Computed values

1. Cu2UO2(PO4)2 [C2/m]: r2SCAN+U Curie–Weiss temperature -25 K
2. BiSbS$_{3}$ [C2/m, monoclinic]: GW (G0W0 from HSE06) theoretical bandgap 1.77 eV
3. YAl$_{3}$C$_{3}$ [P6$_{3}$/mmc, hexagonal]: DFT-r2SCAN electron DOS mass m$_{de}$ 0.86 m0, conduction-band effective DOS at 300 K 2e+19 cm^-3, splitting between the lowest and second-lowest conduction bands 0.16 eV, effective mass of a hole (m*$_{h}$) 0.37 m0, valence-band density-of-states effective mass 0.53 m0, hole effective density of states (Nv) at 300 K 9.6e+18 cm^-3
4. a-SiYO$_{x}$N$_{y}$ (Si:Y = 78:22, O:N = 62:38): a learned potential density (d) 3.281 g cm⁻³, total atomic number density 77.860 atoms/nm³, average cation coordination 4.529
5. rutile-type RuO$_{2}$: MS1 mean atomic volume 10.5 Å3/atom; vs observed: volume 10.46 Å³/atom (diffraction)
6. BaPdF$_{6}$ [R$\bar{3}$, rhombohedral]: DFT-r2SCAN mean net atomic charge of Ba from Bader analysis 1.79 e, mean net atomic charge of Pd from Bader analysis 1.89 e, mean net atomic charge of F from Bader analysis -0.61 e
7. (310) Zr$_{5}$Te$_{4}$ surface [I4/m, tetragonal], top layer Te (out of ZrTe), then Zr, Te, Zr (out of ZrTe) and Zr: DFT-r2SCAN mean in-plane tensile surface stress -0.2 N/m
8. Y$_{4}$GeAsTe$_{2}$ [P2/m, monoclinic]: r2SCAN+rVV10 DOS-weighted average of E − E$_{F}$ over occupied As 4s states -11.27 eV, 4p orbital population per As atom (occupied states) 4.0, DOS-weighted average of E − E$_{F}$ over occupied As 4p states -3.18 eV, 5s orbital population per Te atom (occupied states) 1.6, DOS-weighted average of E − E$_{F}$ over occupied Te 5s states -12.38 eV, 5p orbital population per Te atom (occupied states) 4.6
9. CrTe$_{2}$I [C2/m, monoclinic]: DFT-HSE06 theoretical minimum direct band gap 1.00 eV
10. Ca$_{2}$Y$_{3}$Si$_{3}$O$_{13}$ [P6$_{3}$/m, hexagonal]: DFT-r2SCAN energy above the hull (EAH) 37 meV per atom, cohesive energy per atom 6.61 eV per atom, crystal density 4.06 g cm⁻³
11. NbRhCu$_{4}$ [F$\bar{4}$3m, cubic], P = 3 GPa: PET-MAD-S 1.6 (machine-learned potential) min. optical phonon freq. at Γ (imag. as negative) 113.7 1/cm
12. CdIn$_{2}$GeAs$_{4}$ [I$\bar{4}$2m, tetragonal], In$_{Cd}$ center, at the allowed chemical potentials that minimize its formation energy: r2SCAN+rVV10 with HSE06 band edges defect formation energy ΔH$_{D}$,q (q = +1, E$_{F}$ = E$_{V}$) -0.25 eV, defect formation energy ΔH$_{D}$,q (q = 0, E$_{F}$ = E$_{V}$) 0.22 eV